First-principles data

Formula & Space group & System & Method & Remark & Result & measured \\
\hline
Ba3 O5 Sc2 Se1 & P4/mmm & - & r2SCAN & - & selenium 4p occupation number per atom 5.4; mean energy of the filled selenium 4p states measured from the valence band edge -0.92 eV & - \\
Cl1 Cs1 F2 & C2/m & - & PET-MAD-S 1.6+D3(BJ) (machine-learned potential) & - & lowest optical-branch frequency at the BZ center (negative for an imaginary mode) 86.67 cm-1 & - \\
Ag2CdI4 & I-42m & - & r²SCAN and r²SCAN+rVV10 & - & static relative permittivity 6.4 & - \\
Ruddlesden-Popper Ba2ZrO4 & - & pressurized to 9 GPa & r²SCAN+D3(BJ) & - & volume 15.7 Å^3/atom & Ba2ZrO4 (I4/mmm) at ambient pressure: volume 17.16 Å³/atom (diffraction) \\
Cmcm TiSi2(010) on Pnma SnSe(100) & - & - & r²SCAN+rVV10 with HSE06 band edges & this method failed a lab check: a barrier's change between two metals on one substrate & barrier height Φ_Bn -0.0665 eV; barrier height Φ_Bp 1.05 eV & - \\
K1 Li1 S1 & P4/nmm & - & r2SCAN & - & volume 21.5 Å^3/atom & - \\
C4 Ta1 Ti4 V3 & R3m & - & r2SCAN & - & volume 12.4 Å^3/atom & - \\
MgC2 & P42/mnm & electrons & HSE06+SOC & - & thermoelectric power at 600 K and a carrier density of 1e+18 cm⁻³ -492 uV/K; thermoelectric power at 600 K and a carrier density of 1e+19 cm⁻³ -296 uV/K; thermoelectric power at 600 K and a carrier density of 1e+20 cm⁻³ -122 uV/K & - \\
MoPt5Zn4 & P4/mmm & - & r2SCAN & - & density of electronic states at ε_F 0.32 per eV per atom & - \\
Co6 Zn5 Zr1 & Cmmm & - & r2SCAN & - & formation energy from the elements 0.01 eV per atom & - \\
Ir2 O6 Sr1 & P-31m & sheared by +3.6% between the [11-20] and [1-100] axes & SevenNet-0 (machine-learned potential) & - & lowest optical-branch frequency at the BZ center (negative for an imaginary mode) 90.97 cm-1 & - \\
RhGaAl4 & I41/amd & - & r2SCAN & - & reflectivity for light of wavelength 450 nm 54 %; reflectivity for light of wavelength 550 nm 43 %; reflectivity for light of wavelength 633 nm 44 %; reflectivity for light of wavelength 650 nm 46 % & - \\